Simulation summary

cubic barium titanium oxide; revTPSS; isotropic modulus of rigidity: 117 GPa; E_iso: 286 GPa; Poisson's ratio of a randomly oriented polycrystal: 0.228; elastic stiffness constant C11: 312 GPa; elastic stiffness constant C12: 107 GPa; elastic stiffness constant C13: 107 GPa [lab value: Young's modulus = 120 GPa (cubic, ceramic, above Tc), C11 = 214 GPa (cubic), C12 = 140 GPa (cubic); BaTiO3 (P4mm): Poisson's ratio = 0.3 (ceramic, approximate value); BaTiO3 (tetragonal, P4mm): shear modulus = 67 GPa (polycrystal, 293 K)]
rock-salt LaS in Fm-3m; r2SCAN+D3; isotropic modulus of rigidity: 42.5 GPa; E_iso: 110 GPa; Poisson's ratio of a randomly oriented polycrystal: 0.292; elastic stiffness constant C11: 212 GPa; elastic stiffness constant C12: 25.7 GPa; elastic stiffness constant C13: 25.7 GPa
V2GeC in P63/mmc; PBE+D3; isotropic modulus of rigidity: 113 GPa; E_iso: 284 GPa; Poisson's ratio of a randomly oriented polycrystal: 0.263; elastic stiffness constant C11: 312 GPa; elastic stiffness constant C12: 132 GPa; elastic stiffness constant C13: 150 GPa
antifluorite dimagnesium germanide; vdW-DF2; isotropic modulus of rigidity: 38.4 GPa; E_iso: 89.3 GPa; Poisson's ratio of a randomly oriented polycrystal: 0.164; elastic stiffness constant C11: 97.2 GPa; elastic stiffness constant C12: 17.8 GPa; elastic stiffness constant C13: 17.8 GPa [lab value: shear modulus = 46.8 GPa (Voigt average from measured stiffnesses), C11 = 117.9 GPa (sound velocities), C12 = 23 GPa (sound velocities)]